compound	space group	case	functional	remark	result	measured
TaMnB3 (tantalum manganese boride)	Cmcm, No. 63	u: 5.7, double counting: fixed, kelvin: 600	PBEsol+DMFT at 600 K with U = 5.7 eV and a fixed double counting, paramagnetic	-	charge gap of the paramagnetic DMFT solution 0.0 eV; largest persistent on-site moment along one axis in the paramagnetic DMFT solution 1.5 μB; max. local √⟨m_z²⟩ (DMFT) 2.35 μB	-
PbGeF6	R-3, No. 148	-	HSE	-	computed direct gap Eg^dir 7.53 eV	-
O3-potassium chromite	-	-	HSE	-	computed direct gap Eg^dir 4.93 eV	-
boron trioxide-I	-	-	r²SCAN	-	calculated density 2.53 g/cm3; cohesive energy 6.72 eV/atom	density 2.56 g/cm³ (B2O3-I (hexagonal)), cohesive energy 6.4718 eV per atom (hexagonal, 0 K)
NdCuOSe	P4/nmm, No. 129	-	HSE	4f levels left out	computed direct gap Eg^dir 2.54 eV	-
O3-LCO	-	-	PBEsol0	-	computed minimum vertical band gap 4.820 eV	-
Sc2AlGe2	P4/mbm	-	r²SCAN	-	calculated density 4.79 g/cm3; signed distance to the hull of all other phases (positive above) 12 meV atom⁻¹; cohesive energy 4.61 eV/atom; D(EF) 0.36 per eV per atom	-
Cs3MgH5 (cesium magnesium hydride)	I4/mcm, No. 140	-	r2SCAN+rVV10	-	volume 23.7 Å³ per atom	volume 24.90 Å³/atom (diffraction)
Rb2SnPo5	I4/mcm	-	r2SCAN+rVV10	-	volume 39.3 Å³ per atom	-
YScSb2 (yttrium scandium antimonide)	P4/mmm, No. 123	-	GGA-PBEsol	-	bulk modulus K 67 GPa	-
NiTa2Se5 (nickel tantalum selenide)	Cmcm, No. 63	-	r2SCAN+rVV10	-	formation energy from the elements -0.83 eV/atom	-
NaBe2As2 (sodium beryllium arsenide)	I4/mmm, No. 139	-	r2SCAN+rVV10, for its lowest face	-	surface energy 0.43 J/m2; WF 2.47 eV	-
K2SrMgI6 (potassium strontium magnesium iodide)	Cmc21, No. 36	-	HSE	-	computed energy gap 4.53 eV	-
Na5SbF4	P-3m1, No. 164	-	r2SCAN+rVV10	-	width of the transparency window above the lowest plasmon 0.02 eV; width of the hyperbolic energy window 1.53 eV; chroma C* 18; lightness in CIE L*a*b* colour space 68; red–green coordinate a* -18; color coordinate b* 1	-
B3 beryllium telluride	-	-	PET-OMAD-S+D3(BJ) (machine-learned potential)	-	average κL at 300 K 98.73 W/(m K); κl,avg (300 K, no isotope scattering) 175.5 W/(m K)	-
InZrCl4F	C2/m, No. 12	-	r²SCAN	-	volume 26.6 Å³ per atom	-